DFT results

crystal	symmetry	theory	result	measured
cesium manganese fluoride CsMnF4	Pbam	a test of r2SCAN's magnetic order (no splitting calculated)	HSE06 mean altermagnetic band splitting 0.000 eV	-
cubic K3Sb	-	GGA-PBEsol	lowest zone-centre optic mode frequency (negative when imaginary) 60.50 cm⁻¹	-
barium copper indium sulfide BaCu3InS4	Ama2	self-consistent phonons (a learned potential corrected by r2SCAN, on DFT's structure as the potential relaxed it when warm)	vibrational free energy F_vib at T = 300 K (SCPH, r²SCAN-corrected ML potential) -31.1 meV/atom; mean atomic volume at 300 K by SCPH with an r²SCAN-corrected machine-learned force field 21.42 A^3/atom; σ^A (300 K, SCPH, r²SCAN-corrected ML potential) 0.36	-
MgZn3O4	P-43m	GGA-PBEsol	calculated E_gap 1.28 eV	Mg0.25Zn0.75O (alloy, wurtzite, P63mc): band gap 3.8 eV (film, 300 K, optical absorption)